Simulation summary

crystal  symmetry  case  theory  remark  result  measured
amorphous Si95Ta5 oxynitride with 25% N  -  -  DFT (r2SCAN)  a learned potential made the glass  calculated gap with tail states 3.008 eV  -
Br1 Cl2 Cu1 I1 Rb2  #38  -  revTPSS  not the ground state; doubtful: the run may have ended in a false, metastable or unconverged electronic or spin state  largest spin moment on one atom 0.000 μB  -
RbLi6NpO6  R-3m  -  DFT (r2SCAN)  -  effective density of valence states at 300 K 5.1e+20 per cm³; distance to the next valence band of its spin 0.48 eV; distance to the valence top of the other spin 1.89 eV  -
As1 C1 N1 Ti3  #164  -  DFT (r2SCAN)  -  interband ε2 (0.5 eV) 84; interband ε2 (0.75 eV) 71; interband ε2 (1 eV) 55; interband ε2 (1.25 eV) 31; interband ε2 (1.5 eV) 28; interband ε2 (2 eV) 18  -
Al8 Cr4 Lu1  #139  (110) slab, terminated by a half-occupied layer of Cr over 2 Al  DFT (r2SCAN)  -  surface energy 1.78 J/m²  -
MAX-phase V2GaC(0001)/monoclinic La2SiO5(100) Schottky contact  -  -  r2SCAN+rVV10 with HSE06 band edges  this method failed a lab check: a barrier's change between two metals on one substrate  electron barrier 1.32 eV; hole barrier 4.93 eV  -
Ge2 Ho1 Ir1  #71  -  DFT (r2SCAN)  -  volume 18.7 Å³ per atom  volume 18.65 Å³/atom (diffraction)
matlockite-type BaHCl(001)/tetragonal MnF2(100) junction  -  -  r2SCAN+rVV10  -  work of separation 0.42 J/m²; shortest distance across 2.55 Å; interface dipole -0.82 eV  -